Calculated properties

compound & space group & case & measured & functional & remark & result \\
\hline
Pd3PtCu & P21/m & - & - & r2SCAN & - & DOS(E_F) (with SOC) 1.22 per eV per atom \\
Sc6RhAs2 & P-62m & - & - & r2SCAN & - & wavelength of the dip in R(λ) 520 nm; reflectance at the local minimum of the reflection spectrum 33 % \\
Cs2Ni2Mo3O12 & P213 & - & - & r2SCAN+U & - & theoretical electronic band gap 4.09 eV \\
Ba2Cu2Cd2S5 & C2/m & - & - & r2SCAN & - & elastic modulus c11 71.8 GPa; elastic modulus c12 39.6 GPa; elastic modulus c13 28.8 GPa; elastic modulus c22 121 GPa; elastic modulus c23 28.3 GPa; elastic modulus c33 73.5 GPa \\
UCuAs2 & P4/nmm & Ag on the Cu site, 1/8 substitution & - & PBEsol & - & substitution energy 0.54 eV \\
Yb(CO3)(OH) & P2_12_12_1 & - & - & r2SCAN & - & DOS effective mass m_d* of the conduction band 23 m0; N_c at 300 K 2.8e+21 per cm³; energy of the next same-spin conduction band above the lowest conduction band 0.00 eV; effective hole mass 12 m0; hole DOS mass m_dh 10 m0; effective density of states in the valence band at 300 K 8.5e+20 per cm³ \\
Ni3Pd3S8 & R-3m & - & - & HSE06 & - & theoretical electronic band gap 0.00 eV \\
BaCuScTe3 & Cmcm & - & - & TASK & - & theoretical energy difference ΔE_g between the smallest direct and fundamental band gaps in TASK 0.24 eV \\
Hf2Pd deposited on N-terminated diamond (001) & - & - & - & r2SCAN & - & interfacial energy σ 0.59 J/m² \\
PtP2S6 & C2 & at 300 kelvin & - & r2SCAN+rVV10 & - & median phonon mean free path for heat conduction 130 nm; median velocity of the phonons responsible for heat conduction 3.1 km s⁻¹; median heat-carrier lifetime 40 ps \\
Zn4MnSe4Te & I-4 & in the unit cell of Cd4MnSe4Te & - & PBEsol+DMFT & - & maximum PM-phase persistent d-shell moment 4.880 μB; largest instantaneous d-electron local moment 4.893 μB \\
rutile MnF2 & P42/mnm & - & formation enthalpy -803 kJ/mol (298 K) & PBE0 & - & E_f -2.93 eV atom⁻¹ \\
Y5Si3 & I4/mcm & - & - & PBEsol & - & E_f -0.73 eV atom⁻¹ \\
amorphous Hf0.7Zn0.3O1.7 on 4H-SiC & - & - & - & r2SCAN with hybrid band edges & a learned potential made the glass & VBO (barrier for holes) 1.948 eV \\
Sr5Mn5O13 & P4/m & (110) surface & - & the study of adsorption in HSE06+D4 (starting from r2SCAN's structures) & - & HSE06+D4 adsorption energy of hydrogen -1.17 eV \\
Ca3Zn2O5 & Pmn21 & - & - & r2SCAN & - & theoretical density 4.23 g/cm3; energy above the convex hull of competing phases 26 meV atom⁻¹; cohesive energy 4.90 eV atom⁻¹ \\
SO3 & P2_1/c & (010)-plane biaxial strain: +2% & - & HSE06+D3(BJ) & - & theoretical electronic band gap 7.79 eV \\
TiPtZn & P63/mmc & - & - & r2SCAN & The state that began with all its spins parallel has lost its moments, and lies 16 meV per spin above this order in r2SCAN, which is far more than parallel spins do in the model. So its spins don't follow the model, and none of these values can be relied on & mean combined spin moment of each Ti atom and the polarization it induces 0.49 μB \\
filled skutterudite BaPt4Ge12 & - & - & - & r2SCAN & - & per-axis rms displacement of Ba atoms from equilibrium at 298 K 0.093 angstrom; per-axis rms displacement of Pt atoms from equilibrium at 298 K 0.082 angstrom; per-axis rms displacement of Ge atoms from equilibrium at 298 K 0.097 angstrom \\
Hf3Ti2In3 & P6_3/mcm & - & - & r2SCAN & - & hafnium 5d occupation number per atom 3.0; occupied Hf 5d band centre relative to E_F -1.47 eV; titanium 3d occupation number per atom 2.8; occupied Ti 3d band centre relative to E_F -1.15 eV; indium 5s occupation number per atom 1.1; occupied In 5s band centre relative to E_F -5.97 eV \\
Li2CdSiO4 & Pmn2_1 & - & - & r2SCAN & - & isochoric specific heat capacity (298 K) 0.633 J/(g K) \\
L12 TaCo3 & Pm-3m & neutral Ta vacancy, Ta-rich & - & r2SCAN & - & ΔE_f without atomic relaxation 3.64 eV \\
Pb4SnSTe4 & Cm & (010) surface, 9.1 Å film & - & PET-OMAD-S (machine-learned potential) & - & surface energy σ 0.29 J/m² \\
Ca2InBi6 & C2/m & - & - & r2SCAN+rVV10 & - & bare Drude plasma energy 3.88 eV; lowest unscreened intraband plasma energy over electric-field directions 2.64 eV; energy of the lowest-lying plasmon 12.83 eV; LSPR quality factor −ε′/ε″ (λ = 633 nm) 0.48; solar-weighted absorptance of an optically thick sample 34 %; visible light transmission (VLT) through a 10 nm film 20 % \\
α-ThSi2-type LaGe2 & I41/amd & (103) surface, ending in Ge over LaGe & - & r2SCAN & - & surface energy σ 0.65 J/m² \\
Cr3C2 & Pnma & - & shear modulus 182 GPa (polycrystal, ultrasonic interferometry), Young's modulus 373 GPa (orthorhombic, ceramic), Poisson's ratio 0.28, density 6.74 g/cm³ (X-ray), bulk modulus 292 GPa (powder, synchrotron XRD in a diamond anvil cell to 44.5 GPa) & r2SCAN & - & rigidity modulus 183 GPa; Young's modulus of elasticity 437 GPa; negative ratio of transverse to axial strain 0.20; theoretical density 6.71 g/cm3; hydrostatic bulk modulus 239 GPa; universal anisotropy 0.12 \\
YGe deposited on InGaAs2 (110) & - & - & - & r2SCAN with HSE06 band edges & this method failed its lab check & Schottky barrier to the conduction band -0.23 eV; Schottky barrier to the valence band 0.75 eV \\
Pd3PtAu4 & I4/mmm & - & - & r2SCAN & - & abs. cross section per particle volume (small sphere in water, 400–700 nm) 20 μm²/μm³; abs. cross section per particle volume (small sphere in water, 700–1350 nm) 4.6 μm²/μm³ \\
Na2MnCr2O6 & C2/m & - & - & r2SCAN+U & - & Mn atomic magnetic moment μ(Mn) 2.68 μB \\
La5ZnAl4 & P4/mmm & - & - & r2SCAN & - & wavelength of the dip in R(λ) 600 nm; reflectance at the local minimum of the reflection spectrum 56 % \\
Mg2V3O8 & C2/m & - & - & r2SCAN+U & - & E_f -2.63 eV atom⁻¹ \\
CsHS2O7 & P-1 & holes & - & HSE06 + SOC & The holes are so heavy that they may hop rather than move in bands, which the calculation assumes & Seebeck coefficient α for a doping density of 1e+18/cm³ at 600 K 782 μV/K; Seebeck coefficient α for a doping density of 1e+19/cm³ at 600 K 584 μV/K; Seebeck coefficient α for a doping density of 1e+20/cm³ at 600 K 385 μV/K; Seebeck coefficient α for a doping density of 1e+21/cm³ at 600 K 182 μV/K \\